Calculations on BaCaGe [Pnma, #62] with hybrid DFT (HSE06) yield a formation energy from the elements of -0.6 eV/atom.
With r2SCAN+U+rVV10, we obtain for Rb2LiFeCl6 [P4/mbm] a signed distance to the hull of all other phases (positive above) of 27 meV/atom.
With DFT (r2SCAN), we obtain for KC2N3 [Imm2, #44] a D_calc of 1.23 g/cm3, a signed distance to the hull of all other phases (positive above) of 165 meV/atom and an energy of cohesion of 5.17 eV/atom.
Calculations on Ni2Be2As [P-3m1, #164] with DFT (PBE) yield a G-modulus of 67 GPa and a Young's modulus of elasticity of 173 GPa.
With DFT (r2SCAN), we obtain for Al3N2P [Imm2, #44] a D_calc of 2.964 g/cm3, a mean distance to the closest neighbouring atom of 1.972 Å, a unit-cell parameter a of 3.321 Å, a b of 10.08 Å, a c-axis lattice parameter of 4.683 Å and a mean radius of the first coordination shell around the aluminum site of 1.935 Å.
Calculations on LaMnCuGe2 [P4/nmm] with DFT (r2SCAN) yield a cell volume per atom of 19 Å3/atom.
Calculations on Ga2Te11(NH2)2 [P1, #1] with HSE06+D3 yield a cell volume per atom of 24 Å3/atom.
Calculations on ZrGeSb [P4/nmm, #129] with DFT (r2SCAN) yield a G-modulus of 78 GPa and a Young's modulus of elasticity of 188 GPa.
Calculations on a (010)-oriented BaY4Ga5 surface [Cmcm, #63] with DFT (PBE) yield a surface energy of 0.2 J/m².
With DFT (r2SCAN), we obtain for AgNbF6 [P42/mcm, #132] a magnetic moment per atom of 0.0 μB per atom.
With r2SCAN+rVV10, we obtain for ordered KMg0.5Hg0.5Cl3 [Fm-3m, #225] a D_calc of 3.25 g/cm3, a signed distance to the hull of all other phases (positive above) of 67 meV/atom and an energy of cohesion of 3.03 eV/atom.
With hybrid DFT (HSE06), we obtain for RbLi2AcF6 [P4/mmm, #123] a computed Eg^dir of 9.26 eV.
With PBEsol+DMFT at 600 K with a fixed double counting, we obtain for Ti2FeRh [Fm-3m, #225] (double counting: fixed, kelvin: 600) a magnetic-ion contribution to the states at the poorer edge of the DMFT gap (0 if there is no gap or a wide band sets it) of 0.0 %.
Calculations on CaBe2O3 [Cmc21, #36] with DFT (r2SCAN) yield a magnetic moment per atom of 0.0 μB per atom.
Calculations on a sheet of BiSbSe2Te with hybrid DFT (HSE06) yield an ionisation energy of 6.0 eV.
With PET-OMat-S (machine-learned potential), we obtain for NbTa2C3 [P-3m1, #164] a minimum optical phonon frequency ω_min at the Γ point (imaginary modes negative) of 86.31 cm⁻¹.
Calculations on O3-NaRhO2 (+1% biaxial strain in the (0001) plane) with DFT (PBEsol) yield a cell volume per atom of 11 Å3/atom. In the lab, unstrained NaRhO2 (R-3m) shows a volume of 10.75 Å³/atom (diffraction).
Calculations on wurtzite AlSb [P63mc, #186] (+1.6% biaxial strain in the (0001) plane) with DFT (PBEsol) yield an energy relative to the unstrained structure of 5.366 meV/atom and an average in-plane stress (σxx + σyy)/2 (tensile > 0) of 1.819 GPa.
With DFT (r2SCAN), we obtain for SrMg2Ag [Cmcm] a width of the energy window where the principal components of Re ε differ in sign of 0.00 eV, a CIELAB chroma C*ab of 10, a L* of 84, a CIE a* of -2, a yellowness (b*) of -9 and a lowest plasma energy Ep over electric-field directions of 3.78 eV.
With r2SCAN+rVV10, for one domain at 0 K, we obtain for Ba3Br5F [Amm2, #38] a magnitude of d33 along [001] of 20.7 pC/N.
Calculations on Co7Al [Im-3m, #229] with DFT (r2SCAN) yield a maximum local magnetic moment of 2.11 Bohr magnetons, a saturation magnetisation μ_0M_s of 1.68 T, an absolute spin polarisation at the Fermi level of 64 % and an energy by which FM order is favored over the best competing order of 151 meV per magnetic atom.
With PBEsol with the coupling to phonons, we obtain for Yb2IrIn8 [P4/mmm] an electronic specific heat coefficient γ of 13.65 mJ/(mol K²).
Calculations on a sheet of PbSe with DFT (PBEsol) yield a computed Eg (direct) of 1.145 eV.
Calculations on TlLuS2 [P63/mmc] with hybrid DFT (HSE06) yield a formation energy from the elements of -1.6 eV/atom.
Calculations on Ce3B2N4 [Immm, #71] with DFT (r2SCAN) yield a D_calc of 7.08 g/cm3, a signed distance to the hull of all other phases (positive above) of -14 meV/atom and a density of states at the Fermi level of 0.74 per eV per atom. Experiment gives Ce3B2N4 (Immm) a density of 6.86 g/cm³ (orthorhombic, single crystal, calculated from X-ray cell).
With SCAN, we obtain for wurtzite BP [P63mc] (+0.8% biaxial strain in the (11-20) plane) a harmonic mean of the directional hole effective masses of 0.357 m_0, an energy relative to the unstrained structure of 1.629 meV/atom and an average in-plane stress (σxx + σyy)/2 (tensile > 0) of 3.686 GPa.
Calculations on a sheet of α-GeSe [Pnma] (2 layers) with rev-vdW-DF2 (remark: doubtful) yield a cleavage energy of 0.5 J/m².
With DFT (PBEsol), we obtain for Ca2N [R-3m] (+0.75% biaxial strain in the (0001) plane) a computed band gap of 0.0 eV.
Calculations on TaI4Br [Pmmn, #59] with r2SCAN+D4 yield a computed band gap of 1.7 eV.
Calculations on Ba3CdTa2O9 [P-3m1, #164] with DFT (r2SCAN) yield a D_calc of 7.84 g/cm3, a signed distance to the hull of all other phases (positive above) of -49 meV/atom and an energy of cohesion of 6.31 eV/atom.
With r2SCAN+D4, we obtain for ordered Ga0.5Al0.5Se [P-3m1, #164] a cell volume per atom of 25 Å3/atom.
Calculations on Fe2Mo2O9 [R-3] with r2SCAN+U yield a D_calc of 2.67 g/cm3.